Compound  Space group  Case  Method  Remark  Result  lab value
GaP, doped with 10^18.1 cm⁻³ C, grown at 900 °C with anion share 0 and 10^−2 bar of hydrogen, annealed at 500 °C  -  -  Ours   (r2SCAN)  in holes, at the solubility limit  log10 of the doping limit in cm⁻³ 16.52  -
Ca2CdAs2  Cmc21  -  G0W0@r2SCAN  -  lowest direct QP gap from one-shot GW starting from r2SCAN 1.86 eV; r2SCAN-based G0W0 direct–fundamental gap difference 0.00 eV  band gap 1.0 eV (UV/vis absorption)
Ga2BaSe4  Cccm  -  r2SCAN  -  average volume per atom 29.4 Å^3/atom  -
PbB2O3F2  P31m  -  PBEsol  -  density ρ 6.23 g/cm3  -
SrCaO2  P-6m2  +1% uniaxial strain along [1-100]  PBE0@PBE  -  calculated lowest direct bandgap 5.670 eV  -
MoO3-II  P21/m  P substituting for O (site 2 of 3), 1 in 24  HSE06  -  calculated E_LUMO − E_HOMO 0.000 eV  -
4Hb-TaSe2  -  isolated sheet, 5 layers thick  PBE+D3(BJ)  doubtful  cleaving energy 0.66 J m-2  -
YbZnSi  P63/mmc  -  r2SCAN  -  magnetic moment per atom 0.00 μB per atom  -